[DFT (PBEsol)] MoTiC [No. 156]: volume = 12.3 Å³/atom
[SCAN] VMoSiN [R3m], at 1.5 GPa: volume = 11.5 Å³/atom
[rev-vdW-DF2] SnAuLu [No. 186]: volume = 22.6 Å³/atom; vs experimental value: SnAuLu (F-43m): volume = 23.58 Å³/atom (diffraction)
[r²SCAN+rVV10] CuKS [No. 62]: volume = 26.8 Å³/atom
[DFT (r2SCAN)] BeLi₂GeO₄ [No. 31]: volume = 9.2 Å³/atom
[DFT (PBE)] rutile germanium oxide [No. 136], under an applied pressure of 6 GPa: volume = 9.5 Å³/atom; vs experimental value: GeO2 (P42/mnm) at ambient pressure: volume = 9.26 Å³/atom (diffraction)
[r²SCAN+rVV10] CuCs₂GeBr₂Cl₄ [No. 139]: volume = 26.7 Å³/atom
[DFT (r2SCAN)] MnTh [No. 11]: volume = 24.6 Å³/atom
[PET-MAD-S 1.6+D3(BJ) (machine-learned potential)] caesium hexafluoronickelate(IV) [No. 225]: volume = 19.0 Å³/atom
[DFT (PBE)] CuAc₂ [No. 164]: volume = 35.9 Å³/atom
[DFT (PBEsol)] calcium carbodiimide [No. 166], +0.8% biaxial strain parallel to (0001): volume = 14.4 Å³/atom; vs experimental value: unstrained CaCN2 (R-3m): volume = 14.54 Å³/atom (diffraction)
[PET-OMat-S (machine-learned potential)] AgRhIr₂ [No. 156]: volume = 15.1 Å³/atom
[r²SCAN+D4] ZrPO₃N [No. 12]: volume = 10.8 Å³/atom
[DFT (r2SCAN)] Bi₂Si₆O₁₅ [No. 176]: volume = 13.9 Å³/atom
[DFT (r2SCAN)] La2TaON3 [I4mm]: volume = 14.9 Å³/atom
[DFT (PBEsol)] CsLaS2 [R-3m]: volume = 31.6 Å³/atom
[DFT (r2SCAN)] Ru₂SiP [No. 31]: volume = 13.3 Å³/atom
[r²SCAN+D3] β-bismuth(I) iodide: volume = 40.9 Å³/atom; vs experimental value: volume = 39.78 Å³/atom (diffraction)
[r²SCAN+rVV10] SnBi₂Te₂ [No. 164]: volume = 33.7 Å³/atom
[DFT (PBE)] Ni₂RbP₂ [No. 139]: volume = 20.1 Å³/atom
[DFT (PBEsol)] Al₃AsSb₂ [No. 156], uniaxial [0001] strain of +3%: volume = 27.6 Å³/atom
[DFT (PBE)] fcc Ca [Fm-3m], -1% biaxial strain in the (111) plane: volume = 39.5 Å³/atom; vs experimental value: unstrained Ca (Fm-3m): volume = 43.63 Å³/atom (299 K, diffraction)
[PET-OMAD-S (machine-learned potential)] Cd₃MgO₄ [No. 221]: volume = 12.3 Å³/atom
[r²SCAN+rVV10] PbSnSe2 [Pmn21]: volume = 28.0 Å³/atom